DFT results

| formula | space group | case | observed | theory | remark | result |
|---|---|---|---|---|---|---|
| HfS3SeZr | Pm, No. 6 | -2% uniaxial strain along [001] | - | r2SCAN+D3(BJ) | - | theoretical band gap 0.97 eV |
| Bi5NiRh4 | Cmcm, No. 63 | - | - | r2SCAN+rVV10 | - | density 12.85 g/cm³; energy above competing phases 139 meV/atom; cohesive energy 4.15 eV/atom; states at Fermi level 0.57 per eV per atom |
| Cu2InO4Sc | P-3m1, No. 164 | point defect N_O, site 2d at 1/3 2/3 0.41 | - | r2SCAN with HSE06 band edges | further charges may be stable | zero phonon line (electron capture at charge 0) 1.49 eV; relaxation energy (electron capture at charge 0) 0.37 eV; mean phonon energy (electron capture at charge 0) 66 meV; lower bound on the Huang Rhys factor (electron capture at charge 0) 5.5; classical barrier to nonradiative capture (electron capture at charge 0) 0.85 eV; emission peak if radiative (electron capture at charge 0) 1.12 eV |
| GaSiTa4 | P4/mcc, No. 124 | (101) surface plane | - | r2SCAN meta-GGA | - | work function 3.99 eV |
| sodium lithium carbonate (NaLiCO3) | P1, No. 1 | - | volume = 10.78 Å³/atom (295 K, diffraction) | r2SCAN meta-GGA | - | volume 10.7 Å³/atom |
| Ba2GeS2Se2 | P2_1/m, No. 11 | - | - | r2SCAN+rVV10 | - | rms displacement along one axis at 0 K (Ba) 0.042 Å; rms displacement along one axis at 0 K (Ge) 0.042 Å; rms displacement along one axis at 0 K (Se) 0.050 Å; rms displacement along one axis at 0 K (S) 0.055 Å |
| IrAs3(110)/TiPtSn(110) stack | - | - | - | r2SCAN+rVV10 | - | work of separation 2.64 J/m²; shortest distance across 2.47 Å; interface dipole 0.0749 eV |
| CuNbPd6 | Amm2, No. 38 | +2% biaxial strain in the (010) plane | - | DFT (PBEsol) | - | density of states within about 0.4 eV of the Fermi level 0.763 states/eV per atom; energy relative to the unstrained cell 12.15 meV/atom; mean in-plane stress, positive in tension 6.606 GPa |
| C8Ta5Zr3 | C2/m, No. 12 | point defect V_Zr (q = 0) (site 2 of 2), 48-atom cell | - | r2SCAN meta-GGA | - | mean outward shift of the defect site's first shell of neighbours 0.070 Å; largest shift of a host atom 0.077 Å |
| alpha-diarsenic triselenide | - | - | - | r2SCAN+rVV10 | - | elastic constant (C44) 12.4 GPa; elastic constant (C55) 28.4 GPa; elastic constant (C66) 5.0 GPa; elastic constant (C15) -1.0 GPa; elastic constant (C25) 1.7 GPa; elastic constant (C35) -1.2 GPa |
| H4I2KN | I4_1/amd, No. 141 | - | - | r2SCAN shifted to the HSE06 gap | - | refractive index at 589 nm (across c) 1.75; refractive index at 589 nm (along c) 1.74 |
| Sr4BiNTe | I4mm | - | - | AMSET without the carriers' screening of phonons (r2SCAN's bands fitted to HSE06's, with spin-orbit coupling) | - | share of polar phonons in the pure crystal's scattering of holes at 600 K 97 %; ratio of the best axis's peak power factor with holes at 600 K by AMSET to the worst axis's at that doping 1.5; peak power factor with holes at 600 K by AMSET along the best axis 4.98 μW/(cm K²); conductivity with 10¹⁹ holes per cm³ at 600 K by AMSET 24 S/cm; mobility with 10¹⁹ holes per cm³ at 600 K by AMSET 15 cm²/(V s) |